Simulation summary

## SrCa2Ga2Si2 (Immm)
r2SCAN meta-GGA results
energy of formation: -0.61 eV/atom

## ScPd2Sn (#194), (10-10)-oriented surface, 11.6 Å thin film
HSE06 hybrid DFT results
calculated band gap: 0.00 eV
experiment: bulk ScPd2Sn (Fm-3m): band gap = 0 eV (a metal, no gap)

## BaZn(CO3)F2 (#176)
r2SCAN meta-GGA results
electron Frohlich coupling: 3.60
electron polaron binding: 162 meV
electron polaron mass: 1.2 m_e
mean longitudinal polar phonon: 43 meV

## Pd2SnF12 (#148)
HSE06 hybrid DFT results
calculated band gap: 3.57 eV

## NaGaO2 (#33), (010)-oriented surface
r2SCAN+rVV10 results
surface energy: 1.38 J/m2

## MgNiPdF6 (#102)
r2SCAN+U results
shear modulus: 34.6 GPa
Young's modulus: 93.9 GPa
Poisson ratio: 0.36
density: 4.66 g/cm³
hydrostatic bulk modulus: 109 GPa
universal anisotropy index: 3.4

## sinoite (Si2N2O), vacancy–H defect pair (V_Si–H_i)
HSE06 hybrid DFT results
remark: the host may rearrange around v_Si–H_i(+1); the host may rearrange around v_Si–H_i(-1)
transition level above valence band (+1/-1): 1.98 eV
transition level below conduction band (+1/-1): 4.62 eV

## Zn2PuBr8 (#12)
r2SCAN+rVV10 shifted to the HSE06 gap results
refractive index at 589 nm (along b): 1.79
refractive index at 589 nm (at 29° from c): 1.79
refractive index at 589 nm (at 32° from a): 2.18

## TlC3H2S (#2)
r2SCAN+SOC results
undoped Seebeck coefficient with scattering by density of states (900 K): -769 μV/K

## ScPt2Si3 (#12)
r2SCAN meta-GGA results
unscreened plasma energy of free electrons: 3.63 eV
least unscreened plasma energy over polarisations: 2.27 eV
lowest plasmon: 19.54 eV
sunlight absorbed by an opaque piece: 47 %
daylight through a 10 nm film: 23 %
width of hyperbolic range: 0.00 eV

## Al2Te3 (#109)
DFT (PBEsol) results
calculated band gap: 1.55 eV
experiment: Al2Te3 (phase not stated): band gap = 2.5 eV

## Tm6PuO12 (#148)
r2SCAN meta-GGA results
sizes of spin moments without 4f moments (with spin-orbit coupling, Pu): 1.88 μB
net spin moment without 4f moments (with spin-orbit coupling): 1.87 μB per formula unit